titanium tungsten molybdenum sulfide Ti$_{2}$WMoS$_{8}$ (Pmm2) / GFN1-xTB (tight binding) (remark: doubtful: it relaxed to a cell whose proportions differ from the given one's by over 8%) / calculated E$_{g}$ (direct): 0.175 eV
Al4AsSb3 (P3m1), +3% uniaxial strain along [0001], other dimensions held / HSE06 / calculated E$_{g}$ (direct): 0.870 eV
Ta2NbSbO10 (Pm), +4.5% biaxial strain in the (010) plane, other dimensions held / PBE0@PBE / calculated E$_{g}$ (direct): 4.423 eV
potassium lead tin selenide K$_{2}$PbSn$_{2}$Se$_{4}$ (C2/m), (010) slab, 6.2 Å thick / r²SCAN+rVV10 / calculated E$_{g}$ (direct): 1.361 eV
Sr4ZnCdAs4 (Cm) / rev-vdW-DF2 / calculated E$_{g}$ (direct): 0.533 eV
calcium silver tin selenide CaAg$_{2}$SnSe$_{4}$ (I$\bar{4}$) / GW (G0W0 from r²SCAN) / calculated E$_{g}$ (direct): 1.593 eV
Pt2Ge2TeS (P21) / PBE0-1/3+SOC / calculated E$_{g}$ (direct): 2.101 eV
2H-molybdenum(IV) telluride / HSE06 / calculated E$_{g}$ (direct): 1.421 eV; vs measured: smallest direct gap 1.06 eV (spectroscopic ellipsometry)
rubidium gold copper selenide Rb$_{2}$AuCuSe$_{2}$ (C2/m), under uniaxial strain of -1% in the [100] direction / r²SCAN+D3(BJ) / calculated E$_{g}$ (direct): 1.741 eV
magnesium copper phosphide MgCuP (P4/nmm) / r²SCANh / calculated E$_{g}$ (direct): 1.479 eV
KSbI$_{4}$ (C2/m), (100) in-plane biaxial strain of +1.5% / LDA / calculated E$_{g}$ (direct): 1.491 eV
ordered Ge$_{0.5}$Si$_{0.5}$O$_{2}$ (Cmmm) / r²SCANh / calculated E$_{g}$ (direct): 4.988 eV
In$_{3}$AlAs$_{2}$Sb$_{2}$ (Pmm2), under uniaxial strain of +3% in the [010] direction / r²SCAN0 / calculated E$_{g}$ (direct): 1.284 eV
In$_{4}$S$_{4}$TeSe (Imm2), +4.5% [010]/[001] shear strain / TPSSh / calculated E$_{g}$ (direct): 2.367 eV
Ga$_{3}$AlSe$_{3}$S (P3m1), (0001) in-plane biaxial strain of +1.5% / HSE06+D3 / calculated E$_{g}$ (direct): 1.880 eV / strain energy E$_{s}$: 4.066 meV/atom / mean in-plane stress σ$_{∥}$ (positive = tensile): 1.815 GPa
SbS$_{2}$ (C2/m), (001) in-plane biaxial strain of -3% / GW (G0W0 from r²SCAN) / calculated E$_{g}$ (direct): 2.141 eV
AgInTe$_{2}$O$_{8}$ (C2/m), (001)-plane biaxial strain: +3%, cell clamped out of plane / r²SCANh / calculated E$_{g}$ (direct): 1.458 eV / strain energy E$_{s}$: 9.004 meV/atom / mean in-plane stress σ$_{∥}$ (positive = tensile): 3.241 GPa
CdAgGaSe$_{2}$S (P1) / HSE06 / calculated E$_{g}$ (direct): 1.119 eV
lithium tetrathioantimonate (P$\bar{4}$3m), (001) in-plane biaxial strain of +0.5% / PBEsol / calculated E$_{g}$ (direct): 1.222 eV
SrTaNO$_{2}$ (Ima2), (001) in-plane biaxial strain of -4.5% / GW (G0W0 from PBEsol) / calculated E$_{g}$ (direct): 1.795 eV; vs measured: unstrained SrTaNO2 (tetragonal perovskite, I4/mcm): band gap 2.1 eV (powder, diffuse reflectance)
hafnium tin oxide HfSnO$_{4}$ (Cmmm) / DSH / calculated E$_{g}$ (direct): 5.211 eV
potassium thallium oxide KTlO (C2/m), [010] axis strained by -3.6%, remaining dimensions unchanged / DD-PBE0 / calculated E$_{g}$ (direct): 2.808 eV
lithium tantalum oxide Li$_{7}$TaO$_{6}$ (R3), +0.75% [0001]/[11$\bar{2}$0] shear strain / DSH / calculated E$_{g}$ (direct): 8.013 eV / median optical transition energy: 13.10 eV
NaAs4N3O6 (P6/mmm) / DD-r²SCANH / calculated E$_{g}$ (direct): 5.595 eV / median optical transition energy: 9.818 eV
BeCd4S5 (I-4), at 2 GPa / r²SCAN+D4 / calculated E$_{g}$ (direct): 2.149 eV
yttrium scandium indium nitride YSc$_{3}$InN$_{5}$ (Imm2) / HSE06 / calculated E$_{g}$ (direct): 1.789 eV / median optical transition energy: 6.233 eV
NaP3O8 (C2/m) / optB88-vdW / calculated E$_{g}$ (direct): 4.979 eV
barium magnesium sulfide BaMg$_{2}$S$_{3}$ (Immm) / evGW0@PBEsol / calculated E$_{g}$ (direct): 3.899 eV
sodium silver scandium chloride NaAg$_{2}$ScCl$_{6}$ (R$\bar{3}$), under uniaxial strain of +2% in the [1$\bar{1}$00] direction / r²SCAN+D3(BJ) / calculated E$_{g}$ (direct): 3.407 eV
magnesium tin nitride (I$\bar{4}$2d), under uniaxial strain of +1% in the [100] direction / DSH / calculated E$_{g}$ (direct): 2.426 eV; vs measured: unstrained MgSnN2 (alloy, Fm-3m): band gap 2.3 eV
CaGeF6 (R-3m) / HSE06 / calculated E$_{g}$ (direct): 8.179 eV
costibite (cobalt sulfoantimonide) / HSE06 (remark: doubtful) / calculated E$_{g}$ (direct): 1.208 eV; vs measured: CoSbS (Pbca): band gap 0.69 eV (thermal gap from high-temperature resistivity, Arrhenius fit of resistivity)